Computed values

Compound & Symmetry & System & Method & Remark & Result & lab value \\
\hline
Fe$_{2}$O$_{3}$ & P$\bar{1}$ & - & r²SCAN+U & - & largest atomic moment 3.96 μB; magnetisation 0.53 T; lead of parallel spins over the best other order -275 meV per magnetic atom & Fe2O3 (maghemite (gamma)): saturation magnetisation 0.478 T; Fe2O3 (α, R-3c): ordered moment 4.9 μB (for Fe, 4.2 K) \\
Sc2S3 & Fddd & Sb substituting for S (site 2 of 2), 1 in 24 & PBEsol & doubtful & net spin moment of the cell 0.333 μB; largest spin moment on one atom 0.111 μB & - \\
InGaSeS & P$\bar{3}$m1 & - & r²SCAN+rVV10 shifted to the HSE06 gap & - & refractive index at 589 nm (across c) 2.81; refractive index at 589 nm (along c) 2.93 & - \\
YCu3Te3 & Pnnm & - & r²SCAN & - & field gradient Vzz (Y) -6.04 ×10²¹ V/m²; field gradient's asymmetry (Y) 0.06 & - \\
La11Y5O24 & C2 & holes & HSE06 + SOC & - & Seebeck coefficient at 300 K (doping 1e+18 per cm³) 565 μV/K; Seebeck coefficient at 300 K (doping 1e+19 per cm³) 368 μV/K; Seebeck coefficient at 300 K (doping 1e+20 per cm³) 189 μV/K; Seebeck coefficient at 300 K (doping 1e+21 per cm³) 68 μV/K & - \\
NiMn$_{15}$O$_{32}$ & R$\bar{3}$m & - & r²SCAN+U & - & electron mass (in the ab plane) 2.9 m_e; electron mass (along c) 2.0 m_e & - \\
GaCrMoTe$_{4}$ & C2/m & - & r²SCAN+rVV10 & - & density 6.58 g/cm³; energy above competing phases 123 meV/atom; cohesive energy 3.52 eV/atom; states at Fermi level 0.07 per eV per atom & - \\
MgBeSn2As4 & I-4 & holes & r²SCAN + SOC & The undoped crystal's own electrons and holes change the coefficient by 10 μV/K or more up to 10¹⁸ per cm³ at 900 K, and the second set's often at heavier doping and lower temperature too. Those values hang on the gap, and on giving electrons and holes the same relaxation time. r2SCAN usually makes a gap too narrow. HSE06 gives these bands a gap of 1.20 eV & Seebeck coefficient at 300 K (doping 1e+18 per cm³) 433 μV/K; Seebeck coefficient at 300 K (doping 1e+19 per cm³) 253 μV/K; Seebeck coefficient at 300 K (doping 1e+20 per cm³) 114 μV/K; Seebeck coefficient at 300 K (doping 1e+21 per cm³) 43 μV/K & - \\
Mg$_{3}$Rh$_{2}$Cd$_{3}$(0001) surface & R3m & - & r²SCAN & - & surface energy 0.97 J/m2 & - \\
AgMnO$_{4}$ & P2$_{1}$/c & - & r²SCAN & - & energy above hull 75 meV/atom; cohesive energy 3.90 eV/atom; density 4.66 g/cm³ & density 4.49 g/cm³ (298 K) \\
Zn$_{3}$Ga$_{3}$SbAs$_{2}$S$_{3}$ & Cm & - & M08-SO & - & calculated band gap 2.96 eV & - \\
C$_{8}$H$_{16}$Cl$_{2}$CuHg$_{2}$N$_{8}$ & P$\bar{1}$ & - & HSE06 & - & sizes of the largest moments within atomic spheres (Cu) 0.69 μB & - \\
Mn$_{6}$OF$_{11}$ & Cm & - & r²SCAN+U and HSE06 & - & highest polar longitudinal frequency 600 cm-1 & - \\
Cu$_{2}$Te$_{2}$O$_{5}$Cl$_{2}$ & P$\bar{4}$ & - & r²SCAN & - & energy above hull 0.0 meV/atom; cohesive energy 3.59 eV/atom; density 4.73 g/cm³; formation energy with spin-orbit coupling -0.936 eV/atom & - \\
Rb2InGaAs2O & Cm & - & PBEsol & - & volume 25.6 Å³/atom & - \\
SrAgF$_{6}$ & P$\bar{1}$ & - & r²SCAN & - & Curie Weiss temperature -32 K & - \\
corundum-type Co$_{4}$Nb$_{2}$O$_{9}$ & - & - & r²SCAN+U & - & bulk modulus 174 GPa & bulk modulus 158.2 GPa (equation-of-state fit to high-pressure cell volumes) \\
Y$_{2}$Hf$_{3}$O$_{9}$ & P$\bar{1}$ & - & r²SCAN & without LO-TO splitting & highest zone-center phonon 799 cm-1 & - \\
Sc$_{2}$TeS$_{2}$(0 1 0) surface & Immm & Sc$_{2}$TeS$_{2}$-terminated, with Sc$_{2}$TeS$_{2}$ beneath, from the bulk band edges & HSE06 & - & surface ionization energy 5.67 eV & - \\
FeNiB2 & Amm2 & - & r²SCAN & - & elastic constant (C11) 461 GPa; elastic constant (C12) 190 GPa; elastic constant (C13) 174 GPa; elastic constant (C22) 376 GPa; elastic constant (C23) 155 GPa; elastic constant (C33) 499 GPa & - \\
CuHg$_{2}$ScSe$_{4}$ & I$\bar{4}$ & on the lattice of CuHg2AlSe4 & GW (G₀W₀@r²SCAN) & - & calculated band gap 1.26 eV & - \\
Cs2La2CeSe6 & C2/m & - & r²SCAN+rVV10 & - & bulk modulus 28 GPa & - \\
TiSiC$_{2}$ & P6$_{3}$mc & - & GLLB-SC & - & electron effective mass 0.76 m_e & - \\
Sr$_{7}$Cu$_{44}$As$_{23}$ & Fm$\bar{3}$m & - & r²SCAN & - & plasma frequency 1.58 eV; rms Fermi velocity 2.04 ×10⁵ m/s; resistivity times mean free path 44.8 ×10⁻¹⁶ Ω m² & - \\